Computed values

Hf₂TaTi₃N₆ (R32, No. 155) by SevenNet-l3i5 (machine-learned potential) → bulk modulus K 300 GPa
Ti₄AlC₂Se (P-6m2, No. 187) by DFT (r2SCAN) → bulk modulus K 155 GPa
perovskite NaOsO₃ by r²SCAN0 → bulk modulus K 181 GPa [experimental value: bulk modulus = 152 GPa (orthorhombic perovskite, synchrotron XRD compression to 41 GPa)]
Ni₃Ga₂ (R-3m, No. 166) by DFT (r2SCAN) → bulk modulus K 180 GPa
BaRhSi₃ (I4mm, No. 107) by DFT-PBEsol → bulk modulus K 102 GPa
Cd₂In₂O₅ (R3m, No. 160) by MACE-MPA-0 (machine-learned potential) → bulk modulus K 117 GPa
Zr₃Zn₂Ga (Cmmm, No. 65) by DFT (r2SCAN) → bulk modulus K 111 GPa
Cr₂Ge₃O₁₀ (Cm, No. 8) by r²SCAN+U+rVV10 → bulk modulus K 259 GPa
rock salt InN, lattice fixed to that of HfN by DFT (r2SCAN) (remark: doubtful: two programs disagree under PBEsol) → bulk modulus K 287 GPa [experimental value: unstrained InN (Fm-3m): bulk modulus = 170 GPa]
La2ScTaO7 (Imma) by DFT (r2SCAN) → bulk modulus K 171 GPa
YRh₂GeSi (P4/nmm, No. 129) by DFT (r2SCAN) → bulk modulus K 162 GPa
K₄Zr₅O₁₂ (P-3m1, No. 164) by DFT (r2SCAN) → bulk modulus K 139 GPa